Calculated properties

monoclinic PtTeCl2 (No. 11) was studied in DFT-HSE06, where its theoretical bandgap energy equals 2.1 eV.
Within DFT-r2SCAN, orthorhombic Al4CoBa (No. 51) is found to have an elastic modulus c44 of 46.5 GPa, an elastic modulus c55 of 30.0 GPa and an elastic modulus c66 of 70.9 GPa.
Within DFT-HSE06, triclinic potassium europium double molybdate (No. 2) is found to have a theoretical bandgap energy of 3.0 eV.
Within PET-OMat-S (machine-learned potential), hexagonal Sn2Ti3Zr3P (No. 189) is found to have a lowest optical-branch frequency at the BZ center (negative for an imaginary mode) of 113.5 cm⁻¹.
Experimentally, TlI (Pm-3m) has a volume of 36.99 Å³/atom (diffraction). Within DFT-PBE, CsCl-type thallium iodide (No. 221) is found to have a cell volume per atom of 39 A^3/atom.
Within r2SCAN+U, monoclinic MoCeCa2O6 (No. 14) is found to have an average net Bader charge per Ca atom of 1.60 e, an average net Bader charge per Ce atom of 2.32 e, an average net Bader charge per Mo atom of 2.37 e and an average net Bader charge per O atom of -1.31 e.
titanium dioxide(H) was studied in the study of doping limits (r2SCAN, against HSE06's band edges), where its p-type doping limit above the VBM equals 1.81 eV and its n-type doping limit below the CBM equals 0.52 eV.
Within r2SCAN+rVV10, monoclinic Ga3In9Bi4S24 (No. 6) is found to have an electron mass parallel to the b-axis of 0.28 m0, an electron effective mass perpendicular to the bc plane of 0.67 m0 and a me*[001] of 0.82 m0.
BiCu6Mg4SbO12 (P-31m) was studied in DFT-HSE06, where its theoretical fundamental gap including spin–orbit effects equals 1.23 eV.
AlTiN2 (P4/mmm) was studied in DFT-r2SCAN, where its mean onsite force constant of the aluminum atoms equals 179 N/m, its mean onsite force constant of the titanium atoms equals 266 N/m and its mean onsite force constant of the nitrogen atoms equals 258 N/m.
Holes in orthorhombic ZnBiAgO4 (No. 74) was studied in HSE06+SOC, where its maximum PF/τ at 300 K equals 16 ×10¹⁰ W/(m K² s), its maximum PF/τ at 600 K equals 21 ×10¹⁰ W/(m K² s) and its maximum PF/τ at 900 K equals 21 ×10¹⁰ W/(m K² s).
P31c Si3N4(10-10) on Fm-3m Pd(110) was studied in r2SCAN+rVV10 (remark: this method missed its lab check), where its bulk static εr of the film material along the surface normal equals 7.84 and its bulk electronic dielectric constant of the film material normal to the interface equals 4.07.
hexagonal Mo3Zn2O8 (No. 186) was studied in r2SCAN+U, where its hole Fröhlich parameter αh equals 4.57 and its average LO phonon energy equals 64 meV.
rhombohedral Ga3O7As (No. 160) was studied in r2SCAN shifted to the HSE06 gap, where its refractive index extrapolated to infinite wavelength equals 1.80, its ε∞ equals 3.23, its refractive index at 589 nm equals 1.82, its Δn (long-wavelength limit) equals 0.019, its refractive-index anisotropy at 589 nm equals 0.021 and its Abbe number Vd equals 46.
Within r2SCAN+U, BaCrF5 (P212121) (at 600 K) is found to have a frequency at 50% cumulative lattice thermal conductivity for 100 nm grains of 47 cm⁻¹ and a frequency at 90% cumulative lattice thermal conductivity for 100 nm grains of 276 cm⁻¹.
Within PBEsol+DMFT, Mn2PdNi3 (P2/m) is found to have a maximum long-time d-shell magnetic moment in the paramagnetic phase of 3.595 μ_B and a largest equal-time local magnetic moment of any d shell of 3.739 μ_B.
Within DFT-r2SCAN, monoclinic CdHfP2O8 (No. 12) is found to have an energy separation between the two highest valence bands of 0.24 eV.
A missing Ag atom (VAg) in monoclinic AgNbP2O8 (No. 12) (optimal growth conditions for forming the defect) was studied in r2SCAN with HSE06 band edges (remark: further charges may be stable), where its midgap formation energy equals 0.78 eV.
N on S's site in MgAl2S4 (R-3m) (site 6c at 0 0 0.12, in the growth that favours it most) was studied in r2SCAN+rVV10 with HSE06 band edges (remark: further charges may be stable), where its midgap formation energy equals 1.22 eV.
triclinic C12H18Mn3N4O18 (No. 2) was studied in r2SCAN+U+rVV10, where its elastic modulus c45 equals 10.7 GPa, its elastic modulus c46 equals -10.3 GPa and its elastic modulus c56 equals -3.4 GPa.
Within r2SCAN+rVV10 shifted to the HSE06 gap, rhombohedral MgSrSbI (No. 166) is found to have a theoretical E_onset − Eg of 0.92 eV, a direct-transition absorption onset at α = 10 × 10⁴ cm⁻¹ of 3.14 eV, a direct-transition absorption coefficient α(589 nm) of 0.00 per μm and an ideal PCE at 0.5 μm absorber thickness (direct transitions only) of 4.2 %.
Within r2SCAN+rVV10, Fm-3m Al(100) on Pnma Nb2C(011) is found to have a work of interfacial separation of 3.18 J/m^2, a shortest interatomic distance across the interface of 2.00 Å and a contact potential of 0.470 eV.
Within GW (G0W0@HSE06), triclinic Sb2SnSe5 (No. 1) ((001)-plane biaxial strain: -0.8%) is found to have a theoretical direct gap Eg,dir of 2.668 eV.
FeSnSbO6 (P42nm) was studied in r2SCAN+U, where its square root of the per-axis mean-square displacement (MSD) of Fe at 298 K equals 0.062 Å, its square root of the per-axis mean-square displacement (MSD) of Sn at 298 K equals 0.054 Å, its square root of the per-axis mean-square displacement (MSD) of Sb at 298 K equals 0.051 Å and its square root of the per-axis mean-square displacement (MSD) of O at 298 K equals 0.072 Å.